Computed values

At the r2SCAN+U level, Mg2MnWO6 [R3] shows a ρ_calc of 5.88 g cm⁻³ and a formation energy ΔEcp relative to the most competing phases of 31 meV/atom.
According to r2SCAN+rVV10, Li₂InBr₃ [Cmcm] has a magnetization M of 0.0 μB/atom.
According to r²SCAN, PbAs2O6 [P-31m] has a me* of 0.37 m₀.
According to r²SCAN, lanthanum magnesium titanate [Pmma] has a formation energy of -3.5 eV atom⁻¹.
According to r2SCAN+rVV10, Na₃LaBr₆ [R-3] has a cell volume per atom of 32 Å³ per atom.
At the G0W0 with spin-orbit coupling level, LuRhO₃ perovskite shows a calculated bandgap energy of 2.3 eV. Experiment gives it a band gap of 2.2 eV (perovskite, approximate value).
At the PBE+D3(BJ) level, a free-standing 2D crystal of 4H-cadmium(II) iodide [P6₃mc] (1-layer) shows a cleavage energy of 0.2 J m⁻².
According to r2SCAN+rVV10, Pb₂SnIF₅ [Cm] has an E_exf per unit area of 23.4 meV/Å^2.
According to HSE, Na6Si2O6(O2) [P1] has a calculated Eg (direct) of 4.48 eV.
At the GGA-PBEsol level, NaInO2 [R-3m] (+3.6% biaxial strain in the (0001) plane) shows a K0 of 79 GPa.
According to r2SCAN+rVV10, from the optical spectrum, Ta₂AlC MAX phase [P6₃/mmc] (wavelength: 633, thickness: 10) has a Drude plasma frequency of 5.02 eV.
According to HSEsol, ZnSnO3 [P2/c] (-3% biaxial strain in the (001) plane) has a calculated Eg^dir of 0.982 eV. Experimentally, unstrained ZnSnO3 (R-3) has an optical gap of 3.7 eV (at an unstated temperature, by optical absorption).